DFT results

When AuRbCl4 (C2/c) is measured, the optical gap is 2.37 eV (layered ABX4 type, monoclinic, powder absorption spectroscopy). hybrid DFT (HSE06) predicts that AuRbCl4 [C2/c] (structure from r2SCAN with the rVV10 vdW correction) has a calculated E_gap of 3.17 eV.
DFT (r2SCAN) predicts that ReZnO3 [R32] has a calculated E_gap of 1.41 eV.
DFT (r2SCAN) gives V12Al3C8 [P63/mcm] a calculated E_gap of 0.00 eV.
r2SCAN+rVV10 gives K2LiIrCl6 [P-3m1] a calculated E_gap of 2.21 eV.
DFT (r2SCAN) predicts that AuAgMg [Cmcm] has a calculated E_gap of 0.00 eV.
In experiments on unstrained RuGa2 (Fddd), the optical gap is 0.85 eV (298 K). optB86b-vdW gives RuGa2 [Fddd] (on the lattice of FeGa2) a calculated E_gap of 0.30 eV.
hybrid DFT (HSE06) predicts that BiSrBS4 [C2/m] has a calculated E_gap of 2.38 eV.
hybrid DFT (HSE06) gives VCuFrF6 [Imma] a calculated E_gap of 2.78 eV.
hybrid DFT (HSE06) predicts that AgCs2P [Cmcm] has a calculated E_gap of 1.58 eV.
GW (G₀W₀@r2SCAN) gives K2S [Fm-3m] a calculated E_gap of 4.37 eV.
Experiment gives unstrained MgSe (zincblende, F-43m) a band gap of 4.0 eV. HSE12 gives zinc-blende MgSe (+2.4% biaxial strain in (001), no Poisson relaxation) a calculated E_gap of 3.68 eV.
hybrid DFT (HSE06) gives Sr2Pb2SmCu3O8 [P4/mmm] (remark: 4f levels left out) a calculated E_gap of 2.23 eV.
DFT (r2SCAN) gives Zn8AuZr3 [R3m] a calculated E_gap of 0.00 eV.
DFT (r2SCAN) predicts that Al2PtCa [R3m] (fixed BaPtAl2 cell) has a calculated E_gap of 0.00 eV.
DFT (LDA) predicts that ZnN2O6 [Pa-3] (ε_[110] = -0.8%, uniaxial) has a calculated E_gap of 3.30 eV.
DFT (r2SCAN) gives Ga2Au7Ba2 [C2/m] a calculated E_gap of 0.00 eV.